First-principles data

formula & space group & case & theory & remark & result & measured \\
\hline
Ca2Mn3O8 & C2/m & - & r²SCAN+U & - & bulk modulus 144 GPa & bulk modulus = 136.8 GPa (monoclinic layered, 290 K, high-pressure neutron powder diffraction) \\
AcNiZn2 & Cmcm & - & r²SCAN & - & bulk modulus 72 GPa & - \\
mullite-type LaMn$_2$O$_5$ & - & temp. 300 K & r²SCAN+U & - & frequency below which heat is carried (50%) 62 cm-1; frequency below which heat is carried (90%) 180 cm-1 & - \\
Ga0.733As0.267P & F-43m & random alloy & r²SCAN & The cell didn't keep the structure that is given, since its atoms moved up to 0.9 Å from their sites and it was strained by 7%, so its values are those of a distorted form & volume 21.0 Å³ per atom & - \\